Computed values

According to DFT-PBEsol, L12 LuAl<sub>3</sub> (Pm-3m) (remark: without LO-TO splitting) has a highest optical phonon frequency at Γ of 291 cm^-1.
According to r2SCAN+rVV10, Cs<sub>2</sub>AuP (Cmcm) (remark: without LO-TO splitting) has a highest optical phonon frequency at Γ of 302 cm^-1.
At the DFT-PBE level, Cs<sub>2</sub>PtC<sub>2</sub> (P-3m1) (remark: without LO-TO splitting) shows a highest optical phonon frequency at Γ of 1785 cm^-1. Measurements on it find a highest zone-centre phonon of 1835 cm⁻¹ (powder, Raman).
At the hybrid DFT (HSE06) level, NaI<sub>2</sub>O<sub>4</sub>F<sub>3</sub> (C2/m) (remark: without LO-TO splitting) shows a highest optical phonon frequency at Γ of 890 cm^-1.
According to DFT (r2SCAN), HfTaNb<sub>2</sub>N<sub>4</sub> (P-6m2) (remark: without LO-TO splitting) has a highest optical phonon frequency at Γ of 658 cm^-1.
At the DFT-PBEsol level, hcp scandium (remark: without LO-TO splitting) shows a highest optical phonon frequency at Γ of 236 cm^-1. As measured, it has a highest zone-centre phonon of 230.5 cm⁻¹ (inelastic neutron scattering).
According to DFT (r2SCAN), Pb<sub>3</sub>GeS<sub>4</sub> (P-1) (remark: without LO-TO splitting) has a highest optical phonon frequency at Γ of 289 cm^-1.
At the MACE-MPA-0 (machine-learned potential) level, ZnOsO4 (P2/c) (remark: without LO-TO splitting) shows a highest optical phonon frequency at Γ of 739 cm^-1.
At the PET-MAD-S 1.6 (machine-learned potential) level, AgZnP (F-43m) (remark: without LO-TO splitting) shows a highest optical phonon frequency at Γ of 176 cm^-1.
According to DFT (r2SCAN), KSrF<sub>3</sub> (R3c) (remark: without LO-TO splitting) has a highest optical phonon frequency at Γ of 396 cm^-1.
According to PET-OMAD-S (machine-learned potential), double perovskite Cs<sub>2</sub>NaInF<sub>6</sub> (remark: without LO-TO splitting) has a highest optical phonon frequency at Γ of 469 cm^-1.
At the DFT-PBEsol level, rutile iridium(IV) oxide (at 3 GPa) (remark: without LO-TO splitting) shows a highest optical phonon frequency at Γ of 773 cm^-1. Experimentally, IrO2 (rutile, P42/mnm) at ambient pressure has a highest zone-centre phonon of 752 cm⁻¹ (Raman scattering).
According to DFT (r2SCAN), NbCu<sub>2</sub>Ir (P4/mmm) (remark: without LO-TO splitting) has a highest optical phonon frequency at Γ of 237 cm^-1.
According to DFT-PBEsol, Mo<sub>3</sub>Ni (Pm-3m) (remark: without LO-TO splitting) has a highest optical phonon frequency at Γ of 268 cm^-1.
According to DFT-PBEsol, MgCu<sub>2</sub> (Fd-3m) (remark: without LO-TO splitting) has a highest optical phonon frequency at Γ of 314 cm^-1.
At the PBE+D4 level, B2 MgAg (Pm-3m) (at 5 GPa) (remark: without LO-TO splitting) shows a highest optical phonon frequency at Γ of 233 cm^-1.
At the PET-OMAD-S (machine-learned potential) level, 2H-silver gallate (remark: without LO-TO splitting) shows a highest optical phonon frequency at Γ of 679 cm^-1. Measurements on AgGaO2 (3-layer polytype, R-3m) find a highest zone-centre phonon of 674 cm⁻¹ (powder, Raman).
According to DFT-PBEsol, YAs (Fm-3m) (on the lattice of YSb) (remark: without LO-TO splitting) has a highest optical phonon frequency at Γ of 116 cm^-1.
According to rigid-ion Morse (force field), cuprite (red copper oxide) (+1.5% uniaxial strain along [001], other dimensions held) (remark: without LO-TO splitting) has a highest optical phonon frequency at Γ of 680 cm^-1. Experimentally, unstrained Cu2O (Pn-3m) has a highest zone-centre phonon of 79 meV, or 637 cm⁻¹ (Γ4- (Γ15-) mode).
According to DFT (r2SCAN), Cs<sub>3</sub>Pb<sub>2</sub>F<sub>7</sub> (C2/c) (remark: without LO-TO splitting) has a highest optical phonon frequency at Γ of 408 cm^-1.
At the DFT (r2SCAN) level, CrB-type vanadium monoboride (Cmcm) (remark: without LO-TO splitting) shows a highest optical phonon frequency at Γ of 791 cm^-1.
According to DFT-PBE, HfZr3S8 (P-4m2) (remark: without LO-TO splitting) has a highest optical phonon frequency at Γ of 365 cm^-1.
According to PET-OMAD-S (machine-learned potential), wurtzite BP (P63mc) (at 4 GPa) (remark: without LO-TO splitting) has a highest optical phonon frequency at Γ of 807 cm^-1. As measured, BP (zinc blende, F-43m) at ambient pressure has a highest zone-centre phonon of 794 cm⁻¹ (300 K, Raman scattering).
At the DFT-PBEsol level, rock-salt rubidium chloride (remark: without LO-TO splitting) shows a highest optical phonon frequency at Γ of 114 cm^-1. In the lab, RbCl (Fm-3m) shows a highest zone-centre phonon of 118 cm⁻¹ (film, far-infrared transmission).
According to DFT-PBEsol, NaTl-type NaIn (+2.4% biaxial strain in the (001) plane, other dimensions held) (remark: without LO-TO splitting) has a highest optical phonon frequency at Γ of 164 cm^-1.
According to DFT-PBEsol, rutile osmium(IV) oxide (+3% biaxial strain in the (001) plane) (remark: without LO-TO splitting) has a highest optical phonon frequency at Γ of 635 cm^-1. Experiment gives unstrained OsO2 (rutile, P42/mnm) a highest zone-centre phonon of 727 cm⁻¹ (B2g, highest of Raman-active modes only, Raman scattering).
At the DFT-PBEsol level, AlB<sub>2</sub>N<sub>2</sub>P (I-4m2) (remark: without LO-TO splitting) shows a highest optical phonon frequency at Γ of 937 cm^-1.
At the r2SCAN+rVV10 level, cubic K<sub>2</sub>LiAlF<sub>6</sub> (remark: without LO-TO splitting) shows a highest optical phonon frequency at Γ of 578 cm^-1.
According to DFT-PBEsol, InAlP2 (P3m1) (on the lattice of GaAlP2) (remark: without LO-TO splitting) has a highest optical phonon frequency at Γ of 478 cm^-1.
At the PET-OMat-S (machine-learned potential) level, RuRhAl<sub>2</sub> (P4/mmm) (remark: without LO-TO splitting) shows a highest optical phonon frequency at Γ of 338 cm^-1.
According to DFT-PBEsol, TiMoCu2 (P-6m2) (remark: without LO-TO splitting) has a highest optical phonon frequency at Γ of 254 cm^-1.
According to hybrid DFT (HSE06), NaAlSiO4 (Cc) (remark: without LO-TO splitting) has a highest optical phonon frequency at Γ of 1075 cm^-1.